Calculated properties

Ba2MgAl2As4 (C2/m, monoclinic) by DFT (r2SCAN) → lowest Γ-point phonon frequency excluding acoustic modes (imaginary reported as negative) 49.40 1/cm, mean linear expansion coefficient α at 300 K 14.89 ppm/°C, Grüneisen parameter at 300 K 1.412, heat capacity C_p at 300 K 214.65 J/(mol K), entropy at 298.15 K 325.89 J/(mol K)
Hf4N (Pm-3m, cubic) by DFT-PBEsol → lowest Γ-point phonon frequency excluding acoustic modes (imaginary reported as negative) 119.4 1/cm, mean linear expansion coefficient α at 300 K 6.113 ppm/°C, Grüneisen parameter at 300 K 1.358, heat capacity C_p at 300 K 115.80 J/(mol K), entropy at 298.15 K 175.10 J/(mol K)
VRhGe (F-43m, cubic) by DFT (r2SCAN) → lowest Γ-point phonon frequency excluding acoustic modes (imaginary reported as negative) 220.4 1/cm, mean linear expansion coefficient α at 300 K 6.549 ppm/°C, Grüneisen parameter at 300 K 1.541, heat capacity C_p at 300 K 69.06 J/(mol K), entropy at 298.15 K 82.77 J/(mol K)
HfGeSe (P4/nmm) by DFT-PBEsol → lowest Γ-point phonon frequency excluding acoustic modes (imaginary reported as negative) 88.54 1/cm, mean linear expansion coefficient α at 300 K 9.415 ppm/°C, α_⊥c(300 K) 9.544 ppm/°C, α_c at 300 K 9.158 ppm/°C, Grüneisen parameter at 300 K 1.632, heat capacity C_p at 300 K 71.88 J/(mol K)
MgScPtCu (F-43m) by DFT-PBEsol → lowest Γ-point phonon frequency excluding acoustic modes (imaginary reported as negative) 94.06 1/cm, mean linear expansion coefficient α at 300 K 14.05 ppm/°C, Grüneisen parameter at 300 K 1.982, heat capacity C_p at 300 K 97.64 J/(mol K), entropy at 298.15 K 144.24 J/(mol K)
Al4PAs2Sb (I-4) by DFT (r2SCAN) → lowest Γ-point phonon frequency excluding acoustic modes (imaginary reported as negative) 101.3 1/cm, mean linear expansion coefficient α at 300 K 4.051 ppm/°C, Grüneisen parameter at 300 K 0.583, heat capacity C_p at 300 K 175.04 J/(mol K), entropy at 298.15 K 210.16 J/(mol K)
γ-magnesium hydride (MgH2), starting space group Pbcn by PET-OMAD-S (machine-learned potential) → lowest Γ-point phonon frequency excluding acoustic modes (imaginary reported as negative) 176.8 1/cm, mean linear expansion coefficient α at 300 K 7.875 ppm/°C, Grüneisen parameter at 300 K 0.590, heat capacity C_p at 300 K 35.64 J/(mol K), entropy at 298.15 K 31.83 J/(mol K) [experiment: MgH2 (P42/mnm): heat capacity 35.4 J/(mol K) (298.15 K, evaluated compilation), standard entropy 31.1 J/(mol K) (single crystal, 298 K)]
GaAl5N5Sb (R3) by DFT-PBEsol → lowest Γ-point phonon frequency excluding acoustic modes (imaginary reported as negative) 113.0 1/cm, mean linear expansion coefficient α at 300 K 4.422 ppm/°C, Grüneisen parameter at 300 K 0.794, heat capacity C_p at 300 K 219.4 J/(mol K), entropy at 298.15 K 198.4 J/(mol K)